4H-GaSe, freestanding sheet, layer count 3 by LDA => cleavage energy 0.15 J/m²
cubic CaF3K (space group Pm-3m, no. 221) by PBE (remark: doubtful) => hole mass (harmonic mean over directions) 3.846 m_e
hexagonal Br3Sb (space group P63/mmc, no. 194) by r2SCAN+D4 => formation energy -0.54 eV per atom; vs experiment: Br3Sb (phase not stated): formation enthalpy = -259 kJ/mol, or -0.671 eV/atom (298 K)
rhombohedral O9ScV3 (space group R32, no. 155) by r²SCAN => calculated least direct gap 3.23 eV
cubic AlPt2Zn (space group Fm-3m, no. 225) by the learned potential PET-MAD, at its own relaxed structure and not DFT's => volume by a learned potential 14.28 Å³ per atom, formation energy by a learned potential -0.822 eV per atom, energy above rivals by a learned potential 57 meV per atom
LiBaI3 (space group Imma) by r2SCAN+rVV10 => magnetic moment 0.00 μB per atom
NaCu2P2 (space group I4/mmm) by r²SCAN => density 4.73 g/cm³, energy above competing phases -52 meV/atom, cohesive energy 3.50 eV/atom, states at Fermi level 0.21 per eV per atom
monoclinic Ra2S4Si (space group P21/m, no. 11) by the Bethe-Salpeter equation (on r2SCAN's bands) => binding energy of the lowest singlet exciton by the Bethe-Salpeter equation 0.406 eV, height of the first bright exciton above the lowest singlet 75 meV, separation of the lowest singlet from the first that isn't dark 0.000 meV, height of the lowest singlet exciton above the lowest triplet 148.3 meV
orthorhombic KLaO6Zr2 (space group Pmma, no. 51), +0.75% (001) biaxial strain by PBE => energy relative to the unstrained cell 1.156 meV/atom, mean in-plane stress, positive in tension 1.993 GPa
Hf3Cl10 (space group P-1) by derived from perturbation theory for the dielectric response (r2SCAN) => largest principal refractive index 2.54, largest principal Born charge of Hf 7.59 e
trigonal K3O14Ta3V2 (space group P31m, no. 157) by DD-r2SCANH with spin-orbit coupling => excess of the least direct gap over the band gap by DD-r2SCANH 0.54 eV
monoclinic As2CrFe (space group P21/m, no. 11), double counting: fixed, kelvin: 600 by PBEsol+DMFT at 600 K with a fixed double counting => magnetic ions' share of the states at the poorer edge of the gap by DMFT, taken as 0 if there is no gap or a wide band sets it 0.0 %
tetrataenite (FeNi), (110)-oriented surface, t_film = 8.9 Å by PBE => mean distance to the nearest neighbour 2.480 Å, distance between the film's outermost nuclei 7.075 Å, shortest distance between two atoms 2.464 Å
monoclinic O4WZn by the Bethe-Salpeter equation (on r2SCAN's bands) => binding energy of the lowest singlet exciton by the Bethe-Salpeter equation 0.500 eV, height of the first bright exciton above the lowest singlet 0.000 meV, separation of the lowest singlet from the first that isn't dark 0.000 meV, total oscillator strength of the first bright exciton 0.51 per nm³, best-polarised oscillator strength of the first bright exciton 1.5 per nm³, height of the lowest singlet exciton above the lowest triplet 175.2 meV
orthorhombic BaCu2Te2 (space group Pnma, no. 62), H interstitial by the study of a defect (r2SCAN, against HSE06's band edges) => defect's formation energy in mid-gap, under the growth that favours it 1.51 eV
tetragonal BBeTa (space group I41md, no. 109) by phonons alone in r2SCAN, at 300 K => mean free path of electrons at 300 K in r2SCAN 73.1 nm
sphalerite (SZn) by HSE06@PBE => calculated smallest direct gap 3.390 eV; vs experiment: band gap = 3.8 eV (zincblende, direct)
PdAuGaSb (space group P3m1) by r²SCAN (remark: without LO-TO splitting) => highest zone-center phonon 181 cm⁻¹
cubic HfIrOsSc (space group F-43m, no. 216) by r²SCAN => density 14.95 g/cm³, energy above competing phases 37 meV/atom, cohesive energy 7.32 eV/atom, states at Fermi level 0.13 per eV per atom
delafossite CuInO2 (space group R-3m, no. 166) by PBEsol => elastic constant C33 342.4 GPa, elastic constant C44 17.99 GPa, Poisson's ratio (Hill average) 0.374, longitudinal speed of sound in a polycrystal 5.363 km/s, transverse speed of sound in a polycrystal 2.407 km/s, elastic Debye temperature 338.8 K
Au by EAM (force field) => volume 16.8 Å³ per atom; vs experiment: volume = 16.88 Å³/atom (293 K, diffraction)
Sr2CoOsO6 (space group P-1) by r²SCAN => largest atomic moment 2.69 μB, magnetisation 0.00 T, lead of parallel spins over the best other order -148 meV per magnetic atom
hexagonal Hf6NiSb2 (space group P-62m, no. 189) by r²SCAN => formation energy -0.55 eV per atom
BaSn(BO3)2 (space group Pa-3) by r2SCAN+rVV10 => magnetic moment 0.00 μB per atom